Calculated properties

PBEsol with the coupling to phonons run on trigonal YAl2Si2 (P-3m1) finished: linear specific heat coefficient = 4.73 mJ/(mol K²) [experiment: Sommerfeld coefficient = 5.9 mJ/(mol K²) (CaAl2Si2 type, polycrystal, trace of Al impurity, relaxation calorimetry)]
PBEsol with the coupling to phonons run on tetragonal SrPt3P (P4mm) finished: linear specific heat coefficient = 15.80 mJ/(mol K²) [experiment: SrPt3P (P4/nmm): Sommerfeld coefficient = 12.7 mJ/(mol K²) (polycrystal, specific heat)]
PBEsol with the coupling to phonons run on LaRu2P2 (I4/mmm) finished: linear specific heat coefficient = 9.27 mJ/(mol K²) [experiment: Sommerfeld coefficient = 11.5 mJ/(mol K²) (by heat capacity, on single crystals)]
PBEsol with the coupling to phonons run on rock-salt HfC (Fm-3m) finished: linear specific heat coefficient = 0.80 mJ/(mol K²) [experiment: Sommerfeld coefficient = 0.75 mJ/(mol K²) (B1 (NaCl type))]
PBEsol with the coupling to phonons run on A15 triniobium tin finished: linear specific heat coefficient = 39.00 mJ/(mol K²) [experiment: Sommerfeld coefficient = 54.8 mJ/(mol K²) (A15)]
PBEsol with the coupling to phonons run on Nb3Sb (Pm-3n) finished: linear specific heat coefficient = 3.85 mJ/(mol K²) [experiment: Sommerfeld coefficient = 4.4 mJ/(mol K²) (A15, heat capacity)]
PBEsol with the coupling to phonons run on USi3 (Pm-3m) finished: linear specific heat coefficient = 8.17 mJ/(mol K²) [experiment: Sommerfeld coefficient = 14 mJ/(mol K²)]
PBEsol with the coupling to phonons run on pyrite-type PtBi2 (Pa-3) finished: linear specific heat coefficient = 2.60 mJ/(mol K²) [experiment: Sommerfeld coefficient = 2.001 mJ/(mol K²) (by relaxation calorimetry, on a single crystal)]
PBEsol with the coupling to phonons run on cubic HfRe2 (Fd-3m) finished: linear specific heat coefficient = 15.80 mJ/(mol K²) [experiment: HfRe2 (P63/mmc): Sommerfeld coefficient = 11.04 mJ/(mol K²)]
PBEsol with the coupling to phonons run on D03 LaMg3 finished: linear specific heat coefficient = 6.45 mJ/(mol K²) [experiment: Sommerfeld coefficient = 3.7 mJ/(mol K²) (specific heat)]